triclinic Ac2BiIrO8 in P-1, #2 | r2SCAN | vibrational entropy at 50 K: 31 J/(mol K) | vibrational entropy at 100 K: 88 J/(mol K) | vibrational entropy at 200 K: 194 J/(mol K) | vibrational entropy at 298 K: 282 J/(mol K) | vibrational entropy at 600 K: 467 J/(mol K) | vibrational entropy at 1000 K: 613 J/(mol K)
rhombohedral Mn3Pd5Sn2 in R-3m, #166 | r2SCAN | E_above_hull: 17 meV per atom | atomisation energy per atom: 4.19 eV atom⁻¹ | Fermi-level density of states: 0.41 per eV per atom | band-structure Sommerfeld coefficient γ_band: 9.6 mJ/(mol K²) | density: 9.66 g/cm^3 | spin-orbit-corrected formation energy per atom: -0.510 eV atom⁻¹
rhombohedral Tl4Ce3MnSe8 in R-3m, #166 | r2SCAN+rVV10 | E_above_hull: 22 meV per atom | atomisation energy per atom: 4.30 eV atom⁻¹ | Fermi-level density of states: 0.89 per eV per atom | band-structure Sommerfeld coefficient γ_band: 33.6 mJ/(mol K²) | density: 6.86 g/cm^3
amorphous Zr53Cu20Ni16Ta11 | r2SCAN (remark: a learned potential made the glass) | phonon entropy at room temperature: 4.57 k_B per atom | ZPVE: 26.0 meV per atom
Föppl-structure Li2O2 | r2SCAN | ρ(300 K): 2.31 g/cm^3 | static bulk modulus: 80 GPa | inverse compressibility at 0 K: 74 GPa | inverse compressibility at room temperature: 71 GPa | Cp at room temperature: 76.8 J/(mol K) | heat capacity per unit mass at room temperature: 1.68 J g⁻¹ K⁻¹; vs observed: density = 2.31 g/cm³, bulk modulus = 94.77 GPa (powder, synchrotron XRD in a diamond anvil cell to 57 GPa), heat capacity = 70.6 J/(mol K) (298 K)
hexagonal CaRh3Ga2 in P6/mmm, #191 | PBEsol+DMFT | electronic specific heat coefficient: 7.920 mJ/(mol K²)
MgZr2Mo in P4/mmm | PBEsol+DMFT | electronic specific heat coefficient: 8.680 mJ/(mol K²)
monoclinic Ba3PtAl10O20 in C2/m, #12 | r2SCAN | vibrational entropy at 50 K: 37 J/(mol K) | vibrational entropy at 100 K: 136 J/(mol K) | vibrational entropy at 200 K: 354 J/(mol K) | vibrational entropy at 298 K: 558 J/(mol K) | vibrational entropy at 600 K: 1034 J/(mol K) | vibrational entropy at 1000 K: 1438 J/(mol K)
orthorhombic LaGe in Pnma, #62 | PET-OMAD-S (machine-learned potential) | lowest optical phonon frequency at Γ (imaginary shown as negative): 69.12 cm-1 | average linear CTE at room temperature: 16.48 ×10⁻⁶ K⁻¹ | Grüneisen parameter at room temperature: 1.936 | Cp (300 K): 50.10 J/(mol K) | entropy at 298.15 K: 85.84 J/(mol K)
ScGa2RhO6 in P-3m1 | r2SCAN, harmonic | ratio of upper to lower edge energy of the lowest-energy phonon gap with the r2SCAN meta-GGA (taken as 1 if gapless): 1 | zero-point energy (r2SCAN): 72.8 meV per atom | phonon entropy at 298 K calculated with r2SCAN: 163 J/(mol K)
orthorhombic ScNiAl2 in Cmcm, #63 | PET-OMAD-S (machine-learned potential) | lowest optical phonon frequency at Γ (imaginary shown as negative): 154.2 cm-1 | average linear CTE at room temperature: 9.512 ×10⁻⁶ K⁻¹ | Grüneisen parameter at room temperature: 1.228 | Cp (300 K): 90.56 J/(mol K) | entropy at 298.15 K: 101.36 J/(mol K)
Yb4Os7Ge6 in Im-3m | r2SCAN | E_above_hull: 71 meV per atom | atomisation energy per atom: 5.53 eV atom⁻¹ | Fermi-level density of states: 0.77 per eV per atom | band-structure Sommerfeld coefficient γ_band: 30.6 mJ/(mol K²) | density: 14.43 g/cm^3 | spin-orbit-corrected formation energy per atom: -0.367 eV atom⁻¹
orthorhombic CeYPaO6 in Imm2, #44 | r2SCAN, quasi-harmonic to first order, at constant pressure, with the electrons' part, if any | Cp(300 K) from r2SCAN: 185.4 J/(mol K)
monoclinic Sr2LaPtO6 in P21/c, #14 | r2SCAN | heat capacity at constant volume (50 K): 49 J/(mol K) | heat capacity at constant volume (100 K): 108 J/(mol K) | heat capacity at constant volume (200 K): 178 J/(mol K) | heat capacity at constant volume (298 K): 209 J/(mol K) | heat capacity at constant volume (600 K): 238 J/(mol K) | heat capacity at constant volume (1000 K): 245 J/(mol K)
rhombohedral MgFeO3 in R-3, #148 | r2SCAN+U | vibrational entropy at 50 K: 2.0 J/(mol K) | vibrational entropy at 100 K: 11.5 J/(mol K) | vibrational entropy at 200 K: 44.5 J/(mol K) | vibrational entropy at 298 K: 77.5 J/(mol K) | vibrational entropy at 600 K: 152.0 J/(mol K) | vibrational entropy at 1000 K: 212.5 J/(mol K)
amorphous Si88C7H5 at 2.243 g/cm³ | r2SCAN+rVV10 (remark: a learned potential made the glass) | phonon entropy at room temperature: 2.29 k_B per atom | ZPVE: 71.9 meV per atom
tetragonal ScMg2Pd9 in P4/mmm, #123 | r2SCAN | E_above_hull: 10 meV per atom | atomisation energy per atom: 4.29 eV atom⁻¹ | Fermi-level density of states: 0.96 per eV per atom | band-structure Sommerfeld coefficient γ_band: 27.1 mJ/(mol K²) | density: 9.46 g/cm^3
orthorhombic Ca3VN3 in Cmcm, #63 | r2SCAN | vibrational entropy at 50 K: 5.6 J/(mol K) | vibrational entropy at 100 K: 31.5 J/(mol K) | vibrational entropy at 200 K: 93.8 J/(mol K) | vibrational entropy at 298 K: 145.6 J/(mol K) | vibrational entropy at 600 K: 253.4 J/(mol K) | vibrational entropy at 1000 K: 338.8 J/(mol K)
SrCu2GeSe4 in Ama2 | r2SCAN | vibrational entropy at 50 K: 44.8 J/(mol K) | vibrational entropy at 100 K: 122.4 J/(mol K) | vibrational entropy at 200 K: 237.6 J/(mol K) | vibrational entropy at 298 K: 312.0 J/(mol K) | vibrational entropy at 600 K: 448.0 J/(mol K) | vibrational entropy at 1000 K: 548.8 J/(mol K)
1T-VSe2, uniaxial strain ε = +1% along [0001] | PBEsol+DMFT | electronic specific heat coefficient: 11.853 mJ/(mol K²)
orthorhombic Y12Co5Al in Immm, #71 | r2SCAN | E_above_hull: 0.0 meV per atom | atomisation energy per atom: 4.39 eV atom⁻¹ | Fermi-level density of states: 0.66 per eV per atom | band-structure Sommerfeld coefficient γ_band: 28.1 mJ/(mol K²) | density: 5.19 g/cm^3
rhombohedral Ba4Mn3TiO12 in R-3m, #166 | r2SCAN+U | vibrational entropy at 50 K: 28 J/(mol K) | vibrational entropy at 100 K: 106 J/(mol K) | vibrational entropy at 200 K: 272 J/(mol K) | vibrational entropy at 298 K: 414 J/(mol K) | vibrational entropy at 600 K: 720 J/(mol K) | vibrational entropy at 1000 K: 964 J/(mol K)
monoclinic Cu2CrBr6 in C2/c, #15 | r2SCAN+U+rVV10 | E_above_hull: 62 meV per atom | Fermi-level density of states: 0.18 per eV per atom | band-structure Sommerfeld coefficient γ_band: 3.69 mJ/(mol K²) | density: 4.72 g/cm^3
Li2SrGeS4 in I-42m | r2SCAN | vibrational entropy at 50 K: 18.4 J/(mol K) | vibrational entropy at 100 K: 64.8 J/(mol K) | vibrational entropy at 200 K: 152.8 J/(mol K) | vibrational entropy at 298 K: 219.2 J/(mol K) | vibrational entropy at 600 K: 349.6 J/(mol K) | vibrational entropy at 1000 K: 449.6 J/(mol K)
RhCoZnAl in F-43m, (110) surface, 4.1 Å film | PBEsol+DMFT | electronic specific heat coefficient: 74.88 mJ/(mol K²)
cubic HfTaV4 in F-43m, #216 | r2SCAN | E_above_hull: 48 meV per atom | atomisation energy per atom: 5.52 eV atom⁻¹ | Fermi-level density of states: 1.48 per eV per atom | band-structure Sommerfeld coefficient γ_band: 20.94 mJ/(mol K²) | density: 10.02 g/cm^3 | spin-orbit-corrected formation energy per atom: -0.029 eV atom⁻¹
a-SiBaBLaOxNy (Si:Ba:B:La = 84:6:5:5, O:N = 78:22) | r2SCAN+rVV10 (remark: a learned potential made the glass) | phonon entropy at room temperature: 1.73 k_B per atom | ZPVE: 102 meV per atom
tetragonal La2MgCSb in P4/mmm, #123 | r2SCAN | E_above_hull: 114 meV per atom | atomisation energy per atom: 4.59 eV atom⁻¹ | Fermi-level density of states: 0.38 per eV per atom | band-structure Sommerfeld coefficient γ_band: 4.45 mJ/(mol K²) | density: 5.82 g/cm^3 | spin-orbit-corrected formation energy per atom: -0.649 eV atom⁻¹
orthorhombic Fe2Pd6Sb in Fmmm, #69 | r2SCAN | E_above_hull: 47 meV per atom | atomisation energy per atom: 4.28 eV atom⁻¹ | Fermi-level density of states: 0.39 per eV per atom | band-structure Sommerfeld coefficient γ_band: 8.28 mJ/(mol K²) | density: 10.59 g/cm^3 | spin-orbit-corrected formation energy per atom: -0.221 eV atom⁻¹
CdBeSe2 in Cm | r2SCAN | lowest optical phonon frequency at Γ (imaginary shown as negative): 39.55 cm-1 | average linear CTE at room temperature: 6.880 ×10⁻⁶ K⁻¹ | Grüneisen parameter at room temperature: 0.784 | Cp (300 K): 89.72 J/(mol K) | entropy at 298.15 K: 130.60 J/(mol K)
η-Ti3Cu3O | r2SCAN | vibrational entropy at 50 K: 10.5 J/(mol K) | vibrational entropy at 100 K: 48.3 J/(mol K) | vibrational entropy at 200 K: 126.7 J/(mol K) | vibrational entropy at 298 K: 185.5 J/(mol K) | vibrational entropy at 600 K: 299.6 J/(mol K) | vibrational entropy at 1000 K: 387.1 J/(mol K)
tetragonal Bi2OS2 in P4/nmm, #129 | r2SCAN+rVV10 | equilibrium volume at room temperature: 22.01 Å3/atom | ρ(300 K): 7.51 g/cm^3 | static bulk modulus: 68 GPa | inverse compressibility at 0 K: 66 GPa | inverse compressibility at room temperature: 63 GPa | Cp at room temperature: 117.5 J/(mol K)